{"formula": "ω-WB₂", "case": "conduction-band electrons", "xc": "r2SCAN + SOC", "remark": "The undoped crystal's own electrons and holes change the coefficient by 10 μV/K or more up to 10²¹ per cm³ at 300 K, up to 10²¹ at 600 K and up to 10²¹ at 900 K, and the second set's often at heavier doping and lower temperature too. Those values hang on the overlap, and on giving electrons and holes the same relaxation time. r2SCAN can close a real gap", "Seebeck coefficient at 300 K (doping 1e+21 per cm³) [μV/K]": -3}
{"formula": "CsClO₄", "sg": "P4/n", "expt.": "CsClO4 (F-43m): volume = 21.01 Å³/atom (diffraction)", "xc": "DFT-r2SCAN", "volume [Å³/atom]": 18}
{"formula": "MgRh2Bi4", "sg": "R-3m", "xc": "r2SCAN+rVV10", "resistivity times mean free path along worst axis [×10⁻¹⁶ Ω m²]": 35.3}
{"formula": "La₃YZr₄O₁₄", "sg": "R-3m", "xc": "DFT-r2SCAN", "electron density of states mass [m_e]": 0.96, "effective density of conduction states at 300 K [per cm³]": 2.3e+19, "distance to the next conduction band [eV]": 0.73, "hole mass [m_e]": 1.9, "hole density of states mass [m_e]": 5.3, "effective density of valence states at 300 K [per cm³]": 3.1e+20}
{"formula": "Fe₂Pt₂PdNi₂", "sg": "C2/m", "xc": "DFT-PBEsol", "volume [Å³/atom]": 13}
{"formula": "Ca₂Zn₁₇", "sg": "R-3m", "xc": "DFT-r2SCAN", "absorption of a small sphere in water (400 to 700 nm) [μm²/μm³]": 9.7, "absorption of a small sphere in water (700 to 1350 nm) [μm²/μm³]": 3.7}
{"formula": "pyrochlore Lu₂Sn₂O₇", "case": "conduction-band electrons", "xc": "HSE06 + SOC", "Seebeck coefficient at 900 K (doping 1e+18 per cm³) [μV/K]": -496, "Seebeck coefficient at 900 K (doping 1e+19 per cm³) [μV/K]": -301, "Seebeck coefficient at 900 K (doping 1e+20 per cm³) [μV/K]": -127}
{"formula": "ScCo2Si2", "sg": "I4/mmm", "xc": "DFT-PBEsol", "phonon-limited resistivity at 300 K [μΩ cm]": 16}
{"formula": "Co2FeSi", "sg": "Fm-3m", "case": "Ge substituting for Co, 1 in 16", "xc": "DFT-HSE06", "density of states within about 0.4 eV of the Fermi level [states/eV per atom]": 0.112, "spin polarisation near the Fermi level [%]": 78.71, "net spin moment of the cell [μB]": 49, "largest spin moment on one atom [μB]": 3.380}
{"formula": "Zr2CoPTe", "sg": "P63/mmc", "xc": "DFT-r2SCAN", "energy of formation [eV/atom]": -1.1}
{"formula": "Rb3AuO", "sg": "P63/mmc", "xc": "r2SCAN+rVV10", "calculated least direct gap [eV]": 1.24, "calculated band gap with spin-orbit coupling [eV]": 1.10}
{"formula": "Sc2GeSe", "sg": "Pmmn", "xc": "DFT-r2SCAN", "bulk modulus [GPa]": 80}
{"formula": "Mg4Ga15Al", "sg": "P4/mmm", "xc": "DFT-r2SCAN", "states at the Fermi level per eV per atom of its element (Ga 4s)": 0.11, "states at the Fermi level per eV per atom of its element (Ga 4p)": 0.29, "states at the Fermi level per eV per atom of its element (Al 3p)": 0.23}
{"formula": "Hf4FeN2", "sg": "Cmcm", "xc": "DFT-r2SCAN", "sizes of spin moments (with spin-orbit coupling, Fe) [μB]": 1.34}
{"formula": "RhSb2", "sg": "P21/c", "case": "Sb vacancy, site 4e at 0.35 0.64 0.13, in the growth that favours it most", "xc": "r2SCAN with HSE06 band edges", "remark": "further charges may be stable", "formation energy with Fermi level at valence band top (charge 0) [eV]": 2.40, "formation energy with Fermi level at valence band top (charge -1) [eV]": 2.41, "formation energy with Fermi level at valence band top (charge -2) [eV]": 2.75, "formation energy with Fermi level at valence band top (charge -3) [eV]": 3.18}
{"formula": "MgNiSi2O6", "sg": "C2/c", "case": "at 600 K", "xc": "r2SCAN+U", "lattice thermal conductivity [W/(m K)]": 6.2, "isotopically pure lattice thermal conductivity [W/(m K)]": 6.3, "lattice thermal conductivity in 100 nm grains [W/(m K)]": 4.9, "lattice thermal diffusivity [mm²/s]": 1.7, "isochoric heat capacity [MJ/(m³ K)]": 3.60, "heat capacity weighted anharmonic linewidth percent of frequency": 2.3}